DFT results

Crystal & Space group & Functional & Result & measured \\
\hline
SrLaY2Se4 & P2/m & r2SCAN+rVV10 & E_hull 23 meV per atom; atomization energy per atom 5.38 eV per atom; DOS at EF 0.44 per eV per atom; bare electronic specific heat coefficient γ 8.40 mJ/(mol K²); crystal density 5.74 g/cm3 & - \\
PuZrH4 & P4/mmm & r2SCAN & E_hull 39 meV per atom; atomization energy per atom 3.64 eV per atom; DOS at EF 0.26 per eV per atom; bare electronic specific heat coefficient γ 3.66 mJ/(mol K²); crystal density 8.77 g/cm3; SOC-corrected formation energy -0.591 eV per atom & - \\
BaSrCa2Au & P4/mmm & r2SCAN & E_hull 59 meV per atom; atomization energy per atom 2.62 eV per atom; DOS at EF 0.73 per eV per atom; bare electronic specific heat coefficient γ 8.60 mJ/(mol K²); crystal density 3.74 g/cm3; SOC-corrected formation energy -0.343 eV per atom & - \\
CrMo2S4 & C2/c & r2SCAN & E_hull 15 meV per atom; atomization energy per atom 4.68 eV per atom; DOS at EF 0.13 per eV per atom; bare electronic specific heat coefficient γ 2.10 mJ/(mol K²); crystal density 5.31 g/cm3 & - \\
ScV4Mn5 & P4/mmm & r2SCAN & E_hull 25 meV per atom; atomization energy per atom 4.06 eV per atom; DOS at EF 0.77 per eV per atom; bare electronic specific heat coefficient γ 18.2 mJ/(mol K²); crystal density 5.95 g/cm3 & - \\
Sr4BiAsN & Cmcm & r2SCAN+rVV10 & E_hull 106 meV per atom; atomization energy per atom 3.67 eV per atom; DOS at EF 0.53 per eV per atom; bare electronic specific heat coefficient γ 8.68 mJ/(mol K²); crystal density 5.15 g/cm3; SOC-corrected formation energy -1.073 eV per atom & - \\
Hf2Te3 & P-1 & r2SCAN+rVV10 & E_hull 17 meV per atom; atomization energy per atom 5.08 eV per atom; DOS at EF 0.47 per eV per atom; bare electronic specific heat coefficient γ 5.50 mJ/(mol K²); crystal density 8.93 g/cm3; SOC-corrected formation energy -0.894 eV per atom & - \\
Sr2CaTaO6 & P21/c & r2SCAN & E_hull 89 meV per atom; atomization energy per atom 6.12 eV per atom; DOS at EF 0.42 per eV per atom; bare electronic specific heat coefficient γ 9.9 mJ/(mol K²); crystal density 5.70 g/cm3; SOC-corrected formation energy -3.050 eV per atom & - \\
Zr2TaSe6 & C2/m & r2SCAN+rVV10 & E_hull 41 meV per atom; atomization energy per atom 5.38 eV per atom; DOS at EF 0.31 per eV per atom; bare electronic specific heat coefficient γ 6.57 mJ/(mol K²); crystal density 6.21 g/cm3; SOC-corrected formation energy -1.317 eV per atom & - \\
CaMn2Si2C & P4/mmm & r2SCAN & E_hull 139 meV per atom; atomization energy per atom 4.52 eV per atom; DOS at EF 0.44 per eV per atom; bare electronic specific heat coefficient γ 6.18 mJ/(mol K²); crystal density 4.21 g/cm3 & - \\
La4Ge2C & Cmce & r2SCAN & E_hull 91 meV per atom; atomization energy per atom 5.10 eV per atom; DOS at EF 0.08 per eV per atom; bare electronic specific heat coefficient γ 1.26 mJ/(mol K²); crystal density 5.84 g/cm3 & - \\
Ba2Mg6AgAl & R-3m & r2SCAN & E_hull 70 meV per atom; atomization energy per atom 2.17 eV per atom; DOS at EF 0.46 per eV per atom; bare electronic specific heat coefficient γ 10.9 mJ/(mol K²); crystal density 3.10 g/cm3 & - \\
LaPtBi & P63mc & r2SCAN+rVV10 & E_hull 68 meV per atom; atomization energy per atom 5.38 eV per atom; DOS at EF 0.11 per eV per atom; bare electronic specific heat coefficient γ 0.81 mJ/(mol K²); crystal density 11.53 g/cm3; SOC-corrected formation energy -1.027 eV per atom & - \\
NiPt & Pmmm & r2SCAN & E_hull 101 meV per atom; atomization energy per atom 5.20 eV per atom; DOS at EF 1.20 per eV per atom; bare electronic specific heat coefficient γ 5.66 mJ/(mol K²); crystal density 16 g/cm3; SOC-corrected formation energy -0.025 eV per atom & NiPt (P4/mmm): formation enthalpy = -19 kJ/mol (298 K, calorimetry); Pt0.5Ni0.5 (alloy, disordered fcc, Fm-3m): Sommerfeld coefficient = 12.81 mJ/(mol K²) (polycrystal, disordered, low-temperature specific heat) \\
Sr3Pd3Si2 & Pnma & r2SCAN & E_hull 19 meV per atom; atomization energy per atom 4.13 eV per atom; DOS at EF 0.39 per eV per atom; bare electronic specific heat coefficient γ 7.36 mJ/(mol K²); crystal density 5.68 g/cm3 & - \\
La6Rh2IrTe3 & C2/m & r2SCAN+rVV10 & E_hull 56 meV per atom; atomization energy per atom 5.61 eV per atom; DOS at EF 0.64 per eV per atom; bare electronic specific heat coefficient γ 18.2 mJ/(mol K²); crystal density 7.48 g/cm3; SOC-corrected formation energy -1.254 eV per atom & - \\
BaSbF & P21/m & r2SCAN+rVV10 & E_hull 70 meV per atom; atomization energy per atom 4.46 eV per atom; DOS at EF 0.09 per eV per atom; bare electronic specific heat coefficient γ 0.63 mJ/(mol K²); crystal density 5.35 g/cm3; SOC-corrected formation energy -2.494 eV per atom & - \\
TiNiAg & I4mm & r2SCAN & E_hull 115 meV per atom; atomization energy per atom 4.22 eV per atom; DOS at EF 0.39 per eV per atom; bare electronic specific heat coefficient γ 2.73 mJ/(mol K²); crystal density 8.19 g/cm3 & - \\
CaMg3Zn4 & Pmma & r2SCAN & E_hull 89 meV per atom; atomization energy per atom 1.74 eV per atom; DOS at EF 0.41 per eV per atom; bare electronic specific heat coefficient γ 7.84 mJ/(mol K²); crystal density 3.99 g/cm3 & - \\
SrMg4Sn3 & P4/mmm & r2SCAN & E_hull 3 meV per atom; atomization energy per atom 2.71 eV per atom; DOS at EF 0.11 per eV per atom; bare electronic specific heat coefficient γ 2.16 mJ/(mol K²); crystal density 4.12 g/cm3; SOC-corrected formation energy -0.413 eV per atom & - \\
WPd6In & P4/mmm & r2SCAN & E_hull 50 meV per atom; atomization energy per atom 4.62 eV per atom; DOS at EF 0.55 per eV per atom; bare electronic specific heat coefficient γ 10.40 mJ/(mol K²); crystal density 12.63 g/cm3; SOC-corrected formation energy -0.245 eV per atom & - \\
SrInSn & P-6m2 & r2SCAN & E_hull 97 meV per atom; atomization energy per atom 3.02 eV per atom; DOS at EF 0.39 per eV per atom; bare electronic specific heat coefficient γ 2.73 mJ/(mol K²); crystal density 5.52 g/cm3; SOC-corrected formation energy -0.540 eV per atom & - \\
Fe3Pd12Al & P4/mmm & r2SCAN & E_hull 14 meV per atom; atomization energy per atom 4.44 eV per atom; DOS at EF 0.49 per eV per atom; bare electronic specific heat coefficient γ 18.4 mJ/(mol K²); crystal density 10.6 g/cm3 & - \\
LaW2Si2C & P4/mmm & r2SCAN & E_hull 0.0 meV per atom; atomization energy per atom 6.56 eV per atom; DOS at EF 0.38 per eV per atom; bare electronic specific heat coefficient γ 5.34 mJ/(mol K²); crystal density 9.72 g/cm3; SOC-corrected formation energy -0.412 eV per atom & - \\
Nb2SnB & P63/mmc & r2SCAN & E_hull 29 meV per atom; atomization energy per atom 6.06 eV per atom; DOS at EF 0.50 per eV per atom; bare electronic specific heat coefficient γ 4.76 mJ/(mol K²); crystal density 7.97 g/cm3; SOC-corrected formation energy -0.482 eV per atom & - \\
Zr3Ag2 & I4/mmm & r2SCAN & E_hull 44 meV per atom; atomization energy per atom 4.63 eV per atom; DOS at EF 0.88 per eV per atom; bare electronic specific heat coefficient γ 10.40 mJ/(mol K²); crystal density 7.89 g/cm3 & - \\
Pd7Ag4Au & P-1 & r2SCAN & E_hull 16 meV per atom; atomization energy per atom 3.69 eV per atom; DOS at EF 0.65 per eV per atom; bare electronic specific heat coefficient γ 18.5 mJ/(mol K²); crystal density 11.97 g/cm3; SOC-corrected formation energy -0.060 eV per atom & - \\
YCoRuB2 & I-4m2 & r2SCAN & E_hull 36 meV per atom; atomization energy per atom 6.04 eV per atom; DOS at EF 0.20 per eV per atom; bare electronic specific heat coefficient γ 2.35 mJ/(mol K²); crystal density 6.84 g/cm3 & - \\
Ag5AuTe4 & C2/m & r2SCAN+rVV10 & E_hull 72 meV per atom; atomization energy per atom 2.98 eV per atom; DOS at EF 0.31 per eV per atom; bare electronic specific heat coefficient γ 7.3 mJ/(mol K²); crystal density 8.00 g/cm3; SOC-corrected formation energy -0.003 eV per atom & - \\
Fe3NiAs2 & Pmc21 & r2SCAN & E_hull 124 meV per atom; atomization energy per atom 4.09 eV per atom; DOS at EF 0.53 per eV per atom; bare electronic specific heat coefficient γ 7.56 mJ/(mol K²); crystal density 7.60 g/cm3 & - \\
Sb17S27 & P1 & r2SCAN+rVV10 & E_hull 71 meV per atom; atomization energy per atom 3.20 eV per atom; DOS at EF 0.22 per eV per atom; bare electronic specific heat coefficient γ 23.3 mJ/(mol K²); crystal density 4.48 g/cm3; SOC-corrected formation energy -0.227 eV per atom & - \\
SnTe & Cmcm & r2SCAN+rVV10 & E_hull 26 meV per atom; atomization energy per atom 3.24 eV per atom; DOS at EF 0.009 per eV per atom; bare electronic specific heat coefficient γ 0.04 mJ/(mol K²); crystal density 6.46 g/cm3; SOC-corrected formation energy -0.244 eV per atom & SnTe (Fm-3m): cohesive energy = 568 kJ/mol (heats of formation), formation enthalpy = -60.67 kJ/mol, or -0.3144 eV/atom; SnTe (cubic, Fm-3m): density = 6.445 g/cm³ (298 K) \\